First-principles data

According to r²SCAN, cubic Nb3Te [Pm-3n] (remark: metallic, and in good metals electrons carry most of the heat) has a κel at room temperature from the Wiedemann–Franz relation of 22 W/(m·K), a B/G of 1.91, a longitudinal elastic wave velocity (vl) of 5.70 km s⁻¹, a sound velocity vT (shear mode) of 3.16 km s⁻¹, a Debye velocity of 3.52 km s⁻¹, a TD of 398 K and a minimal lattice thermal conductivity (k_min) of 0.96 W/(m·K).

According to r²SCAN, tetragonal CaRhSi [P4/nmm] (remark: metallic, and in good metals electrons carry most of the heat) has a κel at room temperature from the Wiedemann–Franz relation of 39 W/(m·K), a B/G of 1.46, a longitudinal elastic wave velocity (vl) of 5.51 km s⁻¹, a sound velocity vT (shear mode) of 3.29 km s⁻¹, a Debye velocity of 3.64 km s⁻¹, a TD of 403 K and a minimal lattice thermal conductivity (k_min) of 0.93 W/(m·K).

At the r²SCAN level, orthorhombic Ba4Nb14O23 [Cmmm] (remark: metallic, and in good metals electrons carry most of the heat) shows a κe at room temperature (Wiedemann–Franz, PBEsol) of 10 W/(m·K), a B/G of 1.85, a longitudinal elastic wave velocity (vl) of 6.76 km s⁻¹, a sound velocity vT (shear mode) of 3.79 km s⁻¹, a Debye velocity of 4.22 km s⁻¹, a TD of 532 K and a minimal lattice thermal conductivity (k_min) of 1.4 W/(m·K).

At the r²SCAN level, hexagonal La2NiPtP2 [P-6m2] (remark: metallic, and in good metals electrons carry most of the heat) shows a κel at room temperature from the Wiedemann–Franz relation of 18 W/(m·K), a B/G of 2.41, a longitudinal elastic wave velocity (vl) of 4.76 km s⁻¹, a sound velocity vT (shear mode) of 2.46 km s⁻¹, a Debye velocity of 2.76 km s⁻¹, a TD of 301 K and a minimal lattice thermal conductivity (k_min) of 0.72 W/(m·K).

According to r²SCAN, hexagonal Nb5Si3B [P63/mcm] (remark: metallic, and in good metals electrons carry most of the heat) has a κel at room temperature from the Wiedemann–Franz relation of 19 W/(m·K), a B/G of 1.56, a longitudinal elastic wave velocity (vl) of 7.52 km s⁻¹, a sound velocity vT (shear mode) of 4.42 km s⁻¹, a Debye velocity of 4.90 km s⁻¹, a TD of 594 K and a minimal lattice thermal conductivity (k_min) of 1.5 W/(m·K).

At the r²SCAN level, NiAs-type TiS (remark: metallic, and in good metals electrons carry most of the heat) shows a κel at room temperature from the Wiedemann–Franz relation of 14 W/(m·K), a B/G of 1.77, a longitudinal elastic wave velocity (vl) of 7.55 km s⁻¹, a sound velocity vT (shear mode) of 4.28 km s⁻¹, a Debye velocity of 4.76 km s⁻¹, a TD of 577 K and a minimal lattice thermal conductivity (k_min) of 1.5 W/(m·K).

At the r²SCAN level, YAl [Pm-3m] (remark: metallic, and in good metals electrons carry most of the heat) shows a κel at room temperature from the Wiedemann–Franz relation of 33 W/(m·K), a B/G of 1.73, a longitudinal elastic wave velocity (vl) of 5.33 km s⁻¹, a sound velocity vT (shear mode) of 3.05 km s⁻¹, a Debye velocity of 3.38 km s⁻¹, a TD of 352 K and a minimal lattice thermal conductivity (k_min) of 0.78 W/(m·K).

At the r²SCAN level, Ni2PdSi2 [P4/mbm] (remark: metallic, and in good metals electrons carry most of the heat) shows a κel at room temperature from the Wiedemann–Franz relation of 38 W/(m·K), a B/G of 2.76, a longitudinal elastic wave velocity (vl) of 6.21 km s⁻¹, a sound velocity vT (shear mode) of 3.07 km s⁻¹, a Debye velocity of 3.45 km s⁻¹, a TD of 449 K and a minimal lattice thermal conductivity (k_min) of 1.3 W/(m·K).

At the r²SCAN level, Y2Sc2Ge2N [I4/mmm] (remark: metallic, and in good metals electrons carry most of the heat) shows a κel at room temperature from the Wiedemann–Franz relation of 6.6 W/(m·K), a B/G of 1.50, a longitudinal elastic wave velocity (vl) of 6.09 km s⁻¹, a sound velocity vT (shear mode) of 3.61 km s⁻¹, a Debye velocity of 4.00 km s⁻¹, a TD of 439 K and a minimal lattice thermal conductivity (k_min) of 1.0 W/(m·K).

According to r²SCAN, L12 Ni3Sn [Pm-3m] (at 300 K) (remark: metallic, and in good metals electrons carry most of the heat; the lattice part leaves out scattering by electrons, so may be too high) has a κel at room temperature from the Wiedemann–Franz relation of 20 W/(m·K), a κL of 11 W/(m·K), an isotopically pure lattice thermal conductivity of 12 W/(m·K), a κL at 100 nm grain size of 8.4 W/(m·K), a lattice component of thermal diffusivity of 3.5 mm²/s, a constant-volume heat capacity of 3.10 MJ/(m³ K) and a mode-heat-capacity-weighted average anharmonic linewidth as a percentage of frequency of 1.1.

At the r²SCAN level, TiAl3-type Pd3In [I4/mmm] (at 300 K) (remark: metallic, and in good metals electrons carry most of the heat; the lattice part leaves out scattering by electrons, so may be too high) shows a κel at room temperature from the Wiedemann–Franz relation of 170 W/(m·K), a κL of 6.2 W/(m·K), an isotopically pure lattice thermal conductivity of 6.3 W/(m·K), a κL at 100 nm grain size of 5.3 W/(m·K), a lattice component of thermal diffusivity of 2.5 mm²/s, a constant-volume heat capacity of 2.50 MJ/(m³ K) and a mode-heat-capacity-weighted average anharmonic linewidth as a percentage of frequency of 2.4.

According to HSE06, hexagonal Hf2GaN [P63/mmc] (remark: without scattering by electrons; metallic, and in good metals electrons carry most of the heat; the lattice part leaves out scattering by electrons, so may be too high) has a κe at room temperature (Wiedemann–Franz, r2SCAN) of 33.00 W/(m·K), a κph(300 K) along a from HSE06 Boltzmann transport calculations of 16.43 W/(m·K), a b-axis lattice thermal conductivity at room temperature (HSE06, phonon BTE) of 16.43 W/(m·K), a lattice thermal cond. κ_latt ∥ c (T = 300 K, HSE06, Boltzmann eq.) of 10.44 W/(m·K), an average lattice thermal conductivity without isotope scattering at room temperature from the Boltzmann transport equation using HSE06 of 14.83 W/(m·K) and a lattice thermal conductivity along the most conductive direction at room temperature from the Boltzmann transport equation with HSE06 of 16.43 W/(m·K).

At the r²SCAN level, trigonal Mo2C [P-3m1] (remark: metallic, and in good metals electrons carry most of the heat) shows a κel at room temperature from the Wiedemann–Franz relation of 59 W/(m·K), a B/G of 1.88, a longitudinal elastic wave velocity (vl) of 7.33 km s⁻¹, a sound velocity vT (shear mode) of 4.09 km s⁻¹, a Debye velocity of 4.55 km s⁻¹, a TD of 584 K and a minimal lattice thermal conductivity (k_min) of 1.6 W/(m·K). As measured, Mo2C (Pbcn) has a longitudinal speed of sound of 6.906 km/s (polycrystal, ultrasonic pulse-echo), a transverse speed of sound of 3.905 km/s (polycrystal, ultrasonic pulse-echo) and a mean speed of sound of 4.343 km/s (polycrystal, ultrasonic pulse-echo). As measured, MoC0.5 (α-Mo2C, orthorhombic, Pbcn) has a Debye temperature of 473 K (calorimetric, carbon ordered, low-temperature heat capacity).

At the r²SCAN level, rhombohedral BaRhCu2 [R3m] (remark: metallic, and in good metals electrons carry most of the heat) shows a κel at room temperature from the Wiedemann–Franz relation of 59 W/(m·K), a B/G of 2.84, a longitudinal elastic wave velocity (vl) of 3.78 km s⁻¹, a sound velocity vT (shear mode) of 1.85 km s⁻¹, a Debye velocity of 2.08 km s⁻¹, a TD of 222 K and a minimal lattice thermal conductivity (k_min) of 0.53 W/(m·K).

According to r²SCAN, tetragonal Mg3Rh4Al [P4/mmm] (remark: metallic, and in good metals electrons carry most of the heat) has a κel at room temperature from the Wiedemann–Franz relation of 150 W/(m·K), a B/G of 1.85, a longitudinal elastic wave velocity (vl) of 5.80 km s⁻¹, a sound velocity vT (shear mode) of 3.25 km s⁻¹, a Debye velocity of 3.62 km s⁻¹, a TD of 444 K and a minimal lattice thermal conductivity (k_min) of 1.2 W/(m·K).

At the r²SCAN level, orthorhombic TaW [Cmme] (remark: metallic, and in good metals electrons carry most of the heat) shows a κel at room temperature from the Wiedemann–Franz relation of 87 W/(m·K), a B/G of 2.63, a longitudinal elastic wave velocity (vl) of 4.61 km s⁻¹, a sound velocity vT (shear mode) of 2.32 km s⁻¹, a Debye velocity of 2.60 km s⁻¹, a TD of 302 K and a minimal lattice thermal conductivity (k_min) of 0.78 W/(m·K).